With rev-vdW-DF2, we obtain for 2H graphite (carbon) a G_VRH of 118.5 GPa, a Hill Young's modulus EH of 285.3 GPa, a C11 of 1069 GPa, a C12 of 184.5 GPa, a C13 of -4.20 GPa and a C33 of 42.93 GPa. In experiments on C (P63/mmc), the shear modulus is 9.7 GPa (graphite, polycrystal, 298 K, isotropic graphite, extrapolated to zero porosity), the Young's modulus is 1000 GPa (graphite, single crystal, whisker, tensile along whisker axis), the C11 is 1060 GPa (graphite, velocity of sound), the C12 is 180 GPa (graphite, single crystal, 293 K), the C13 is 15 GPa (graphite, velocity of sound) and the C33 is 36.5 GPa.
With DFT (PBEsol), we obtain for strontium hexaboride (SrB₆) (Pm3̄m, cubic) a G_VRH of 111.8 GPa, a Hill Young's modulus EH of 269.4 GPa, a C11 of 427.1 GPa, a C12 of 14.56 GPa, a C44 of 72.32 GPa and a Poisson's ratio (Hill) of 0.205.
With DFT (PBEsol), we obtain for B2SbP (P-4m2) a G_VRH of 111.5 GPa, a Hill Young's modulus EH of 261.0 GPa, a highest zone-center phonon frequency of the computed cell of 723.4 cm^-1, a ΔH_mix relative to BP (F4̄3m) and BSb (F4̄3m) of 134.4 meV atom⁻¹, a Poisson's ratio (Hill) of 0.170 and a polycrystalline longitudinal sound velocity of 7.495 km/s.
With DFT-LDA, we obtain for Pb3 S4 Y1 (Pm3̄m, cubic) a G_VRH of 22.95 GPa, a Hill Young's modulus EH of 62.14 GPa, a highest zone-center phonon frequency of the computed cell of 177.2 cm^-1, a ΔH_mix relative to YS (Fm3̄m) and PbS (Fm3̄m) of 107.6 meV atom⁻¹, a Poisson's ratio (Hill) of 0.354 and a polycrystalline longitudinal sound velocity of 3.728 km/s.
Calculations on InAl2N3 (P3m1) (-3% biaxial strain in the (0001) plane) with DFT (PBEsol) yield a G_VRH of 85.07 GPa, a Hill Young's modulus EH of 224.3 GPa, a C11 of 352.5 GPa, a C12 of 144.3 GPa and a C13 of 106.0 GPa.
Calculations on antifluorite magnesium germanide (pressurized to 1.5 GPa) with DFT (PBE) yield a G_VRH of 45.59 GPa, a Hill Young's modulus EH of 107.8 GPa, a C11 of 117.1 GPa, a C12 of 26.22 GPa, a C44 of 45.70 GPa and a Poisson's ratio (Hill) of 0.182. When Mg2Ge (Fm-3m) at ambient pressure is measured, the shear modulus is 46.9 GPa (single crystal, isotropic average of measured single-crystal elastic constants), the C11 is 117.9 GPa (sound velocities), the C12 is 23 GPa (single crystal, 298 K, adiabatic) and the C44 is 46.5 GPa (sound velocities).
Calculations on rock-salt calcium selenide (biaxial ε∥ = +1.2%, (001) plane) with DFT (PBEsol) yield a G_VRH of 33.46 GPa, a Hill Young's modulus EH of 81.50 GPa, a ΔE vs. the undeformed cell of 2.496 meV atom⁻¹, an average in-plane normal stress (+ tensile, − compressive) of 1.486 GPa and a Poisson's ratio (Hill) of 0.218.
With PET-OMat-S (machine-learned potential), we obtain for Al1 Bi1 Fe6 N2 (Fm3̄m, cubic) a G_VRH of 59.29 GPa and a Hill Young's modulus EH of 145.7 GPa.
With DFT (PBEsol), we obtain for B20 ruthenium monosilicide a G_VRH of 111.0 GPa, a Hill Young's modulus EH of 287.1 GPa, a C11 of 331.5 GPa, a C12 of 181.2 GPa and a C44 of 144.3 GPa.
Calculations on ordered Ga₀.₈Al₀.₂Sb (I4̄m2, tetragonal) with MACE-MPA-0+D3(BJ) (machine-learned potential) yield a G_VRH of 25.79 GPa, a Hill Young's modulus EH of 67.03 GPa, a C11 of 98.70 GPa, a C12 of 23.22 GPa, a C13 of 45.84 GPa and a C33 of 74.96 GPa.
Calculations on PtS (P42/mmc) (+1% uniaxial strain along [001]) with DFT (PBEsol) yield a G_VRH of 34.68 GPa, a Hill Young's modulus EH of 96.51 GPa, a C11 of 208.6 GPa, a C12 of 65.80 GPa and a C13 of 138.2 GPa.
With DFT (PBEsol), we obtain for ordered Cs₀.₅Rb₀.₅F (P4/mmm, tetragonal) a G_VRH of 12.33 GPa, a Hill Young's modulus EH of 32.15 GPa, a highest zone-center phonon frequency of the computed cell of 172.1 cm^-1, a ΔH_mix relative to CsF (Fm3̄m) and RbF (Fm3̄m) of 14.12 meV atom⁻¹, a Poisson's ratio (Hill) of 0.303 and a polycrystalline longitudinal sound velocity of 3.167 km/s.
With PET-OMat-S+D3(BJ) (machine-learned potential), we obtain for Mg2PI (R-3m) a G_VRH of 29.67 GPa, a Hill Young's modulus EH of 73.83 GPa, a C11 of 116.0 GPa, a C12 of 28.53 GPa, a C13 of 19.78 GPa and a C33 of 75.87 GPa.
With DFT (PBEsol), we obtain for antifluorite sodium sulfide (Fm3̄m, cubic) (pressurized to 3 GPa) a G_VRH of 19.89 GPa, a Hill Young's modulus EH of 51.52 GPa, a C11 of 68.03 GPa, a C12 of 28.88 GPa and a C44 of 20.10 GPa. When Na2S (antifluorite, Fm-3m) at ambient pressure is measured, the C11 is 81.4 GPa, the C12 is 33.4 GPa and the C44 is 21.3 GPa.
Calculations on rock-salt lithium bromide (Fm3̄m, cubic) (pressurized to 10 GPa) with DFT (PBE) yield a G_VRH of 35.14 GPa, a Hill Young's modulus EH of 89.32 GPa, a C11 of 124.0 GPa, a C12 of 35.43 GPa and a C44 of 30.08 GPa. In experiments on LiBr (Fm-3m) at ambient pressure, the C12 is 18.8 GPa (single crystal, 298 K) and the C44 is 19.1 GPa (single crystal, 298 K). In experiments on LiBr (NaCl structure, Fm-3m) at ambient pressure, the shear modulus is 15.02 GPa (polycrystal, 298 K, Voigt-Reuss-Hill average of single-crystal constants, from single-crystal elastic constants) and the Young's modulus is 37.67 GPa (polycrystal, 298 K, Voigt-Reuss-Hill average of single-crystal constants, from single-crystal elastic constants). In experiments on LiBr (rocksalt, Fm-3m) at ambient pressure, the C11 is 39.4 GPa.
Calculations on NaCl-type rubidium bromide with PET-OMAD-S (machine-learned potential) yield a G_VRH of 6.79 GPa, a Hill Young's modulus EH of 17.25 GPa, a C11 of 31.15 GPa, a C12 of 3.11 GPa, a C44 of 3.99 GPa and a Poisson's ratio (Hill) of 0.269. In experiments on it, the shear modulus is 6.46 GPa (rock salt, single crystal, 295 K, Hill average of single-crystal constants, ultrasonic pulse), the Young's modulus is 17 GPa (polycrystal, 298 K), the C11 is 31.6 GPa (NaCl structure, 298 K, adiabatic), the C12 is 4.672 GPa (NaCl type, single crystal, 298 K), the C44 is 3.85 GPa (rock salt, single crystal) and the Poisson's ratio is 0.298 (NaCl structure, polycrystal, 298 K, Voigt-Reuss-Hill average of single-crystal constants, from single-crystal elastic constants).